rhombohedral RbHg₂UI₆ (#148) was studied in r²SCAN+U, where its rubidium electric field gradient (V_zz) equals 0.45 ×10²¹ V/m², its η of the EFG at Rb equals 0.01, its absolute value of the nuclear quadrupole coupling constant of rubidium equals 1.45 MHz, its Rb NQR frequency ν_NQR (highest line) equals 0.724 MHz, its iodine electric field gradient (V_zz) equals 19.4 ×10²¹ V/m² and its η of the EFG at I equals 0.04. Within r²SCAN, InTiIrO6 (P42nm) is found to have an indium electric field gradient (V_zz) of 7.61 ×10²¹ V/m², a η of the EFG at In of 0.64, an absolute value of the nuclear quadrupole coupling constant of indium of 142 MHz, an In NQR frequency ν_NQR (highest line) of 22.9 MHz, a titanium electric field gradient (V_zz) of 3.32 ×10²¹ V/m² and a η of the EFG at Ti of 0.51. tetragonal Ni₆SnSi (#123) was studied in r²SCAN, where its tin electric field gradient (V_zz) equals 3.54 ×10²¹ V/m², its η of the EFG at Sn equals 0.00, its silicon electric field gradient (V_zz) equals -0.62 ×10²¹ V/m² and its η of the EFG at Si equals 0.00. hexagonal Ca₂Ti₃O₈ (#186) was studied in r²SCAN, where its titanium electric field gradient (V_zz) equals 6.09 ×10²¹ V/m², its η of the EFG at Ti equals 0.23, its absolute value of the nuclear quadrupole coupling constant of titanium equals 36.4 MHz and its Ti NQR frequency ν_NQR (highest line) equals 7.75 MHz. BaRhIrSi2 (I-4m2) was studied in r²SCAN, where its barium electric field gradient (V_zz) equals -12.4 ×10²¹ V/m², its η of the EFG at Ba equals 0.00, its absolute value of the nuclear quadrupole coupling constant of barium equals 70.5 MHz, its Ba NQR frequency ν_NQR (highest line) equals 35.3 MHz and its η of the EFG at Rh equals 0.00. Within r²SCAN, rhombohedral BaMg₂(PO₄)₂ (#148) is found to have a barium electric field gradient (V_zz) of 11.3 ×10²¹ V/m², a η of the EFG at Ba of 0.00, an absolute value of the nuclear quadrupole coupling constant of barium of 64.4 MHz, a Ba NQR frequency ν_NQR (highest line) of 32.2 MHz, a magnesium electric field gradient (V_zz) of -0.24 ×10²¹ V/m² and a η of the EFG at Mg of 0.00. Within r²SCAN, orthorhombic CaBi₃O₇ (#62) is found to have a calcium electric field gradient (V_zz) of 2.19 ×10²¹ V/m², a η of the EFG at Ca of 0.56, an absolute value of the nuclear quadrupole coupling constant of calcium of 2.16 MHz and a Ca NQR frequency ν_NQR (highest line) of 0.448 MHz. rhombohedral K₃U₄O₁₂ (#166) was studied in r²SCAN+U, where its potassium electric field gradient (V_zz) equals 0.40 ×10²¹ V/m², its η of the EFG at K equals 0.37, its absolute value of the nuclear quadrupole coupling constant of potassium equals 0.590 MHz and its K NQR frequency ν_NQR (highest line) equals 0.302 MHz. Mg3Si2O5(OH)4 (P63cm) was studied in r²SCAN+rVV10, where its magnesium electric field gradient (V_zz) equals 0.65 ×10²¹ V/m², its η of the EFG at Mg equals 0.56, its absolute value of the nuclear quadrupole coupling constant of magnesium equals 3.12 MHz, its Mg NQR frequency ν_NQR (highest line) equals 0.887 MHz, its silicon electric field gradient (V_zz) equals -2.05 ×10²¹ V/m² and its η of the EFG at Si equals 0.00. Within r²SCAN+rVV10, monoclinic SrCa₂YSe₄ (#10) is found to have a strontium electric field gradient (V_zz) of -0.75 ×10²¹ V/m², a η of the EFG at Sr of 0.15, an absolute value of the nuclear quadrupole coupling constant of strontium of 5.56 MHz, a Sr NQR frequency ν_NQR (highest line) of 0.926 MHz, an yttrium electric field gradient (V_zz) of -0.51 ×10²¹ V/m² and a η of the EFG at Y of 0.01. Ta6RhSn (Pm-3) was studied in r²SCAN, where its tantalum electric field gradient (V_zz) equals -13.8 ×10²¹ V/m², its η of the EFG at Ta equals 0.59, its absolute value of the nuclear quadrupole coupling constant of tantalum equals 1061 MHz, its Ta NQR frequency ν_NQR (highest line) equals 219 MHz, its rhodium electric field gradient (V_zz) equals 0.00 ×10²¹ V/m² and its tin electric field gradient (V_zz) equals 0.00 ×10²¹ V/m². rhombohedral CaPdZnGa (#160) was studied in r²SCAN, where its gallium electric field gradient (V_zz) equals 11.6 ×10²¹ V/m², its η of the EFG at Ga equals 0.00, its absolute value of the nuclear quadrupole coupling constant of gallium equals 48.2 MHz and its Ga NQR frequency ν_NQR (highest line) equals 24.1 MHz. Within r²SCAN, hexagonal Ru₃Ir (#194) is found to have a ruthenium electric field gradient (V_zz) of -0.64 ×10²¹ V/m², an absolute value of the nuclear quadrupole coupling constant of ruthenium of 7.17 MHz and a Ru NQR frequency ν_NQR (highest line) of 2.07 MHz. Within r²SCAN, monoclinic Y₄CPSe₂ (#10) is found to have a carbon electric field gradient (V_zz) of 0.14 ×10²¹ V/m², a η of the EFG at C of 0.94, a phosphorus electric field gradient (V_zz) of 0.55 ×10²¹ V/m² and a η of the EFG at P of 0.12. monoclinic Ba₂SmUS₆ (#14) was studied in r²SCAN+rVV10, where its barium electric field gradient (V_zz) equals -4.58 ×10²¹ V/m², its η of the EFG at Ba equals 0.18, its absolute value of the nuclear quadrupole coupling constant of barium equals 26.2 MHz and its Ba NQR frequency ν_NQR (highest line) equals 13.1 MHz. Within r²SCAN+rVV10, monoclinic NaAgBiCl₅ (#15) is found to have a sodium electric field gradient (V_zz) of -0.84 ×10²¹ V/m², a η of the EFG at Na of 0.97, an absolute value of the nuclear quadrupole coupling constant of sodium of 2.12 MHz, a Na NQR frequency ν_NQR (highest line) of 1.22 MHz, a silver electric field gradient (V_zz) of 3.35 ×10²¹ V/m² and a η of the EFG at Ag of 0.22. monoclinic La₃Fe₂Si₄ (#12) was studied in r²SCAN, where its iron electric field gradient (V_zz) equals -2.36 ×10²¹ V/m² and its η of the EFG at Fe equals 0.47. tetragonal SrRu₂GeP (#107) was studied in r²SCAN, where its phosphorus electric field gradient (V_zz) equals 4.14 ×10²¹ V/m² and its η of the EFG at P equals 0.00. orthorhombic Cs₂CoBr₄Cl₂ (#71) was studied in r²SCAN+U+rVV10, where its chlorine electric field gradient (V_zz) equals 20.8 ×10²¹ V/m², its η of the EFG at Cl equals 0.07, its absolute value of the nuclear quadrupole coupling constant of chlorine equals 41.0 MHz and its Cl NQR frequency ν_NQR (highest line) equals 20.5 MHz. monoclinic RbSrAsS₄ (#11) was studied in r²SCAN+rVV10, where its rubidium electric field gradient (V_zz) equals 2.49 ×10²¹ V/m², its η of the EFG at Rb equals 0.93, its absolute value of the nuclear quadrupole coupling constant of rubidium equals 8.05 MHz, its Rb NQR frequency ν_NQR (highest line) equals 4.56 MHz, its strontium electric field gradient (V_zz) equals -3.35 ×10²¹ V/m² and its η of the EFG at Sr equals 0.79. Sr4Zn3In (Pmm2) was studied in r²SCAN, where its indium electric field gradient (V_zz) equals -9.57 ×10²¹ V/m², its η of the EFG at In equals 0.78, its absolute value of the nuclear quadrupole coupling constant of indium equals 179 MHz and its In NQR frequency ν_NQR (highest line) equals 28.3 MHz. Within r²SCAN, Mg4InGa5 (P4/mmm) is found to have an indium electric field gradient (V_zz) of 1.41 ×10²¹ V/m², a η of the EFG at In of 0.00, an absolute value of the nuclear quadrupole coupling constant of indium of 26.4 MHz and an In NQR frequency ν_NQR (highest line) of 4.40 MHz. C7H6ClN5 (P21/c) was studied in r²SCAN+rVV10, where its chlorine electric field gradient (V_zz) equals 35.8 ×10²¹ V/m², its η of the EFG at Cl equals 0.10, its absolute value of the nuclear quadrupole coupling constant of chlorine equals 70.6 MHz and its Cl NQR frequency ν_NQR (highest line) equals 35.4 MHz. Within r²SCAN, LiH2PO4 (Pna21) is found to have a lithium electric field gradient (V_zz) of 0.087 ×10²¹ V/m², a η of the EFG at Li of 0.37, an absolute value of the nuclear quadrupole coupling constant of lithium of 0.084 MHz, a Li NQR frequency ν_NQR (highest line) of 0.043 MHz, a phosphorus electric field gradient (V_zz) of -4.79 ×10²¹ V/m² and a η of the EFG at P of 0.74. In the lab, LiH2PO4 (Pna21) shows a field gradient asymmetry of 0.37 (for Li, by nuclear magnetic resonance, on a single crystal) and a quadrupole coupling of 0.071 MHz (for Li, for ⁷Li, by nuclear magnetic resonance, on a single crystal).